Simulation summary

Compound  Symmetry  Method  Remark  Formation energy [eV per atom]  measured
Sc3PdSi2  Pnma  r2SCAN meta-GGA  -  -0.8  -
Ti2NbAl9  Fmmm  GGA-PBEsol  -  -0.4  -
NaTlNpBr6  P-31c  r²SCAN+rVV10  -  -1.5  -
orthorhombic Ni2Si  -  vdW-DF3-opt2  -  -0.5  formation enthalpy = -140.7 kJ/mol, or -0.4861 eV/atom (298 K)
Ti2V3Fe  R-3m  HSE06 hybrid DFT  -  0.0  -
KAu(SO4)2  C2/c  r²SCAN+rVV10  -  -1.4  -
SrCuZnF7  P21/m  r2SCAN meta-GGA  -  -2.7  -
Ti4S3SeTe4  P3m1  rev-vdW-DF2  -  -0.9  -
Mg2Cu2Al3  C2/m  r2SCAN meta-GGA  -  -0.2  -
Mo2NiAl3  R-3m  RPA@r²SCAN  -  -0.3  -
NaRa4Sb3O12  Im-3m  r2SCAN meta-GGA  -  -2.3  -
CaAg5AlGa  Cmcm  DFT-LDA  doubtful: it includes the strain energy of another functional's geometry  -0.1  -
CaZrO3  R3c  r²SCAN0  -  -3.6  CaZrO3 (Pnma): formation enthalpy = -1765.2 kJ/mol (298 K)
MgAuAl  Pnma  r2SCAN meta-GGA  -  -0.5  -
GdRh  Pm-3m  DFT-LDA  -  -0.8  formation enthalpy = -144.8 kJ/mol, or -0.7504 eV/atom (powder, direct synthesis calorimetry)
Ba8In3  Pm-3m  r2SCAN meta-GGA  -  -0.3  -